First-principles data

* C14H18N2OS in P-1, No. 2: r2SCAN+rVV10 electron band mass 5.70 m_0
* rhombohedral UGd6O12: PBEsol+SOC magnetic moment per atom 2.20 Bohr magnetons per atom
* amorphous 35.1La2O3-47.3HfO2-17.6Al2O3 (mol%): r2SCAN+rVV10 (remark: a learned potential made the glass; this method failed its lab check; its conductivities tend to be low) thermal conductivity at 300 K from Allen-Feldman theory 0.743 W/m·K, α(300 K) 0.333 mm²/s
* ordered Mg0.5Cd0.5S0.25Te0.75 in Cm, No. 8, -3.6% (001) biaxial strain: DFT (PBEsol) (remark: doubtful) static k value 9.4
* ZnBa2O3 in Cmc21, No. 36: rigid-ion Morse (force field) (remark: doubtful) cell volume per atom 19.0 Å³/atom [measured: ZnBa2O3 (C2/c): volume 17.36 Å³/atom (diffraction)]
* MoSc6O12 in R-3, No. 148, temperature: 300 K: r2SCAN meta-GGA κ_L,a 4.4 W/m·K, lattice thermal conductivity along the b axis 4.4 W/m·K, lattice thermal conductivity along the c axis 6.3 W/m·K
* Bi2AsS2 in C2/m, electrons: r2SCAN + spin-orbit coupling (remark: The undoped crystal's own electrons and holes change the coefficient by 10 μV/K or more up to 10¹⁹ per cm³ at 300 K, up to 10²⁰ at 600 K and up to 10²⁰ at 900 K, and the second set's often at heavier doping and lower temperature too. Those values hang on the gap, and on giving electrons and holes the same relaxation time. r2SCAN usually makes a gap too narrow. HSE06 gives these bands a gap of 0.12 eV) Seebeck coefficient S at T = 600 K and doping concentration 1e+18 cm⁻³ -40 μV K⁻¹, Seebeck coefficient S at T = 600 K and doping concentration 1e+19 cm⁻³ -88 μV K⁻¹, Seebeck coefficient S at T = 600 K and doping concentration 1e+20 cm⁻³ -149 μV K⁻¹, Seebeck coefficient S at T = 600 K and doping concentration 1e+21 cm⁻³ -55 μV K⁻¹
* alpha-B2O3 in P3121, No. 152: r2SCAN meta-GGA α_e 2.71, stabilisation energy of the electron polaron 338 meV, electron polaron effective mass 3.9 m_0, Frohlich coupling strength for holes 6.28, effective LO phonon energy ħω_LO 120 meV